Calculated properties

- luzonite-type In3GaAs4 in P-43m, #215: G0W0 with spin-orbit coupling calculated band gap 0.40 eV [observed: In3GaAs4 (alloy, F-43m): band gap 0.57 eV (13 K, photoluminescence)]
- Zr5Sb3S in P63/mcm, #193, Mn in dilute solid solution: DFT (r2SCAN) (remark: it replaces Zr; with a chemical potential of -0.96 eV for the replaced atom) heat of solution from its element 0.55 eV
- Au3Al in P4/mmm: PET-MAD-S 1.6 (machine-learned potential) volume 16.9 Å³ per atom
- K2Zr(BO3)2 in R-3m, #166, barium incorporated on the potassium sublattice (Ba_K), at the defect's most favorable μ limit: r²SCAN with HSE06 band edges (remark: further charges may be stable) formation energy with Fermi level at valence band top (charge +1) -3.38 eV, formation energy with Fermi level at valence band top (charge -1) 6.24 eV
- ferroelectric orthorhombic ZrO2(210)/hexagonal WC(11-20): r²SCAN+rVV10 (remark: this method missed its lab check) static permittivity of the film's bulk crystal along the normal 22.7, electronic permittivity of the film's bulk crystal along the normal 5.02
- Sc2W3O12 in Pbcn, #60, antisite scandium on the tungsten sublattice (Sc_W), 8d site (0.14, 0.4, 0.38): hybrid DFT (HSE06) transition level above valence band (+3/+2) 0.56 eV, transition level below conduction band (+3/+2) 5.19 eV, transition level above valence band (+2/+1) 2.09 eV, transition level below conduction band (+2/+1) 3.66 eV, transition level above valence band (+1/0) 2.42 eV, transition level below conduction band (+1/0) 3.32 eV
- KFe2VCl8 in P-1, #2: r²SCAN+U+rVV10 distance to the next valence band of its spin 0.10 eV
- NbAs (103) in I41md, #109: DFT (r2SCAN) surface energy 1.96 J/m²
- La3ZnAl3Si2 in P-62m, (10-10) surface, 18.7 Å film: hybrid DFT (HSE06) (remark: doubtful: it includes the strain energy of another functional's geometry) surface energy 1.03 J/m²
- TcBe22 in Fd-3m, #227: DFT (r2SCAN) electrons per atom (filled shells, Tc 4d) 6.2, band centre from the Fermi level (filled shells, Tc 4d) -2.82 eV
- PdB in P4/nmm, #129: DFT (r2SCAN) (remark: doubtful: the k-mesh, or the interpolation on it, may be too coarse) density of states within about 0.2 eV of the Fermi level 0.235 states/eV per atom, mean Fermi velocity 4.919 10⁵ m/s
- MnTa4Se8 in P63/mmc, #194: DFT (r2SCAN) electrons per atom (filled shells, Mn 3d) 5.4, band centre from the Fermi level (filled shells, Mn 3d) -3.57 eV, electrons per atom (filled shells, Ta 5d) 4.0, band centre from the Fermi level (filled shells, Ta 5d) -2.92 eV, electrons per atom (filled shells, Se 4p) 4.4, band centre from the Fermi level (filled shells, Se 4p) -3.68 eV
- Al4As3Sb in P-4m2, #115: DFT-PBEsol calculated smallest direct gap 0.940 eV
- La3FeAlS7 in P63, #173: DFT (r2SCAN) electrons per atom (filled shells, La 5d) 1.7, electrons per atom (filled shells, La 4f) 0.2, band centre from the valence band top (filled shells, La 4f) -2.36 eV, electrons per atom (filled shells, Fe 3d) 6.4, band centre from the valence band top (filled shells, Fe 3d) -3.24 eV, electrons per atom (filled shells, Al 3p) 1.6
- Mg14ZnCoO16 in Pmmm: r²SCAN+U volume 9.3 Å³ per atom
- CuGeO3 in C2/m, #12: r²SCAN+U+rVV10 formation energy -1.41 eV per atom
- RbO2Cl in Cmcm, #63: PBEsol+D3(BJ) mean electronic relative permittivity 2.705, long-wavelength refractive index (mean over directions) 1.645
- CaTi2O4 in Cmcm, #63: r²SCAN+U shifted to the HSE06 gap calculated onset above band gap 0.18 eV, onset of direct absorption at 10 per μm 4.09 eV, direct absorption at 589 nm 0.00 per μm, efficiency of an ideal solar cell 0.5 μm thick by direct absorption 14.5 %
- Zn2As2O7 in C2/c, #15, hydrogen at an interstitial site (H_i), at the defect's most favorable μ limit: r²SCAN with HSE06 band edges formation energy with Fermi level in mid gap 0.23 eV
- Ag2MnAuCl8 in P-1, #2: r²SCAN+U mean electron effective mass 0.71 electron masses
- Mg3Hf2TiIr3Al3 in Imm2, -0.75% biaxial strain in the (001) plane: DFT-PBEsol (remark: without LO-TO splitting) highest zone-center phonon frequency 388 cm⁻¹
- Cmcm TiSi2(001) on P63/mmc CuAlO2(10-10): r²SCAN+rVV10 shortest distance across 1.76 Å, interface dipole 0.93 eV
- LiAg2TaSe4 in I-4, #82, uniaxial [100] strain of -4.5%: SG4 calculated band gap 1.04 eV
- Mg2GeSe4 in Pnma, Ge on Se's site, site 8d at 0.17 0.52 0.25, in the growth that favours it most: r²SCAN with HSE06 band edges formation energy with Fermi level at valence band top (charge +4) 0.27 eV, formation energy with Fermi level at valence band top (charge +3) 0.21 eV, formation energy with Fermi level at valence band top (charge +2) 0.39 eV, formation energy with Fermi level at valence band top (charge +1) 1.91 eV, formation energy with Fermi level at valence band top (charge 0) 2.74 eV, formation energy with Fermi level at valence band top (charge -1) 4.69 eV
- PtAu3 in Pmmm, #47, neutral gold vacancy (V_Au) (next to 10 Au and 2 Pt), cell size N_atoms = 32: DFT (r2SCAN) mean outward shift of the defect site's first shell of neighbours -0.054 Å, largest shift of a host atom 0.070 Å
- Y3Ru2Ga3 in Cmcm, #63: DFT (r2SCAN) interband ε2 (3 eV) 13, interband ε2 (5 eV) 6.4
- LaMg2Bi3 in Pmc21, #26: r²SCAN+rVV10 permittivity at 633 nm (ε1) 5.4, permittivity at 633 nm (ε2) 20
- BaAl2Si2O8 in C2/c, at 600 K: DFT (r2SCAN) lattice thermal conductivity within one 100 nm grain (a) 1.6 W/(m K), lattice thermal conductivity within one 100 nm grain (b) 1.3 W/(m K), lattice thermal conductivity within one 100 nm grain (c) 1.4 W/(m K)
- Hf2TlC MAX phase: DFT (r2SCAN) (remark: metallic, and in good metals electrons carry most of the heat) electronic thermal conductivity by Wiedemann Franz at 300 K 62 W/(m K), bulk over shear modulus 1.48, longitudinal sound speed 4.42 km/s, transverse sound speed 2.63 km/s, mean sound speed 2.92 km/s, Debye temperature 333 K, minimum lattice thermal conductivity 0.79 W/(m K)
- C12H8MnN6O5 in P-1, #2: r²SCAN+rVV10 Neel temperature 1.4 K, mean field temperature 7.5 K, Curie Weiss temperature -8.1 K, magnon bandwidth 0.58 meV, fastest magnon speed 0.38 km/s, slowest magnon speed 0.09 km/s
- Ba2CoB2O6 in R-3m: DFT (r2SCAN) density 5.491 g/cm³, mean distance to the nearest neighbour 1.701 Å, lattice constant a 5.365 Å, lattice constant c 16.42 Å, mean distance from the Co site to its 6 nearest neighbours 2.127 Å
- Cd2SeTe(001)–Cd interface: r²SCAN with HSE06 band edges (remark: this method failed a lab check: a barrier's change between two contacts on one III–V crystal; this method failed a lab check: a barrier's change between two nitrides or other such compounds on Si or Ge) electron barrier -0.161 eV, hole barrier 1.26 eV